Simulation summary

Ag2CuF4 [Cmmm]; r2SCAN; formation energy per atom: -1.40 eV atom⁻¹
Zn2GeSiP4 [I-4], As incorporated on the Si sublattice (As(Si)); HSE06; transition level ε(1+/0) measured from the VBM: 1.52 eV; transition level ε(1+/0) measured down from the CBM: 0.37 eV; transition level ε(0/1-) measured from the VBM: 1.87 eV; transition level ε(0/1-) measured down from the CBM: 0.01 eV
liebenbergite (nickel orthosilicate), Ni vacancy diffusion, ion charge: 2, path: the easiest that leads in all three directions; r2SCAN+U on a learned potential's paths; migration energy for three-dimensional diffusion: 1.84 eV
Ca5FeO6 [C2/m]; r2SCAN+U (remark: without LO-TO splitting); highest-frequency Γ mode without LO–TO splitting: 491 cm⁻¹
D03 Fe3Ge, -1.2% uniaxial deformation along [111]; r2SCAN; wavenumber of the lowest-lying optical phonon at the Brillouin zone centre (negative if imaginary): 193.7 cm⁻¹
Ti2GeO6 [P42/mnm]; r2SCAN; distance to the convex hull: 34 meV atom⁻¹; cohesive energy (E_coh): 6.16 eV atom⁻¹; ρ_calc: 4.85 g/cc
titanium nitride [P-6m2]; PBEsol (remark: doubtful); net spin moment: 0.21 μB per atom
cobalt carbonate [Cmcm]; r2SCAN+U; 44 component of the elastic stiffness tensor in Voigt notation: 110 GPa; 55 component of the elastic stiffness tensor in Voigt notation: 20.3 GPa; 66 component of the elastic stiffness tensor in Voigt notation: 25.3 GPa
CaVRh2 [P4/mmm]; r2SCAN; net spin moment: 0.20 μB per atom
wolframite-type indium vanadate, +3% equibiaxial strain in (001); MACE-MPA-0 (machine-learned potential); mean atomic volume: 11.9 Å³ per atom [experiment: unstrained InVO4 (Cmcm): volume 13.53 Å³/atom (diffraction)]
YScPdAu [F-43m]; r2SCAN; density of states at the Fermi level with spin-orbit coupling: 0.65 per eV per atom
amorphous Mo56Fe27Zr11W6; r2SCAN (remark: a learned potential made the glass; some cells are partly ordered); density d: 9.56 g/cc
Zr3CoIr2Al3 [P-62m]; r2SCAN; incompressibility: 166 GPa
YFe2Al9 [I41/amd]; r2SCAN; ⟨q_Bader⟩(Y): 1.61 e; ⟨q_Bader⟩(Fe): -3.94 e; ⟨q_Bader⟩(Al): 0.70 e
CsAuI2Br2 [P21/c]; r2SCAN+rVV10; Vzz(Cs): 3.71 ×10²¹ V/m²; ηQ(Cs): 0.91; abs(CQ) for Cs: 0.308 MHz; highest-frequency Cs NQR line: 0.060 MHz; Vzz(I): 85.3 ×10²¹ V/m²; ηQ(I): 0.13
K2AuCuSe2 [C2/m], constrained to the Rb2AuCuSe2 lattice; SG4; incompressibility: 10 GPa